First-principles data

HSE predicts that C₅H₁₈Cl₃N₅O₃RuS (space group P2₁) has a calculated band gap of 3.41 eV. HSE12s+SOC gives L10 TiIr (strained +1.8% in shear between [001] and [100]) a calculated band gap of 0.00 eV. Experimentally, unstrained TiIr (phase not stated) has a band gap of 0 eV (a metal, no gap). r²SCAN gives La₆Ru₂Ir (space group C2/m) a calculated band gap of 0.00 eV. GW (G0W0 from HSE06) gives Ca₂ZnO₃ (space group Cc) a calculated band gap of 4.82 eV. HSE gives KAgNiCl₆ (space group P312) a calculated band gap of 1.39 eV. HSE predicts that the (101) surface of Ti₂RuNi₂Al₅ (space group P4/mmm) (11.4 Å thin film) has a calculated band gap of 0.00 eV. HSE predicts that Fr₂NaSbCl₆ (space group Fm-3m) has a calculated band gap of 3.88 eV. HSE predicts that Rb₃AsS₄ (space group I-43m) has a calculated band gap of 3.34 eV. HSE predicts that C₆H₁₂O₄S (space group P2₁) has a calculated band gap of 5.31 eV. HSE gives Na2Fe(HPO3)2 (space group Pnma) a calculated band gap of 4.10 eV. PBE0 gives BaCa(O2)2 (space group P-1) a calculated band gap of 5.41 eV. HSE gives D019 Fe3Ga (space group P63/mmc) (+0.8% uniaxial strain along [0001]) a calculated band gap of 0.00 eV. HSE12 gives MgY₂Ni₄Si₃ (space group P-4m2) (biaxial ε_∥ = +1.5%, (110) plane) a calculated band gap of 0.00 eV. HSE gives Sc6CuTeSe (space group P-6) a calculated band gap of 0.00 eV. HSE predicts that NiMn2Te4 (space group C2/m) has a calculated band gap of 0.00 eV. HSE gives Hf₃Ni₄Sb₄ (space group I-42m) a calculated band gap of 0.85 eV. HSE predicts that NASICON-type NaHf₂(AsO₄)₃ has a calculated band gap of 6.23 eV. HSE gives LiYMgMoN₄ (space group Pc) a calculated band gap of 3.62 eV. HSE gives BiVSbO₆ (space group C2/c) a calculated band gap of 2.22 eV. r²SCAN gives Ca₃SbO₆ (space group C2/m) a calculated band gap of 0.00 eV. PBEsol+SOC predicts that Cr₆ZnSi (space group P4/mmm) (remark: doubtful) has a calculated band gap of 0.00 eV. HSE predicts that ZnCo₂O₄ (space group Fd-3m) (structure from r2SCAN with a Hubbard U correction) has a calculated band gap of 3.95 eV. In experiments on ZnCo2O4 (Fd-3m), the optical gap is 2.26 eV (film, optical transmission). r²SCAN predicts that Ca8PdAg2 (space group Cm) has a calculated band gap of 0.00 eV. HSE predicts that Co₆OF₁₁ (space group Amm2) has a calculated band gap of 2.66 eV. HSE gives Ca₅Au₂N₄ (space group P4/ncc) a calculated band gap of 1.13 eV. HSE gives K₂PtAs₂ (space group Cmcm) a calculated band gap of 0.86 eV. HSE gives SrGa₂Cl₈ (space group P2/c) a calculated band gap of 5.70 eV. mBJ predicts that Co₄As₂P₂SeS₃ (space group P1) has a calculated band gap of 1.34 eV. HSE predicts that CsCdAlCl₆ (space group P312) has a calculated band gap of 5.72 eV. HSE12s predicts that FeCoMn (space group Pnma) (+1% uniaxial strain along [010]) has a calculated band gap of 0.00 eV. HISS gives ZrTi₂S₂Se₄ (space group C2) a calculated band gap of 0.94 eV. r2SCAN+D4 predicts that SrBeSbH (space group P3m1) has a calculated band gap of 1.73 eV.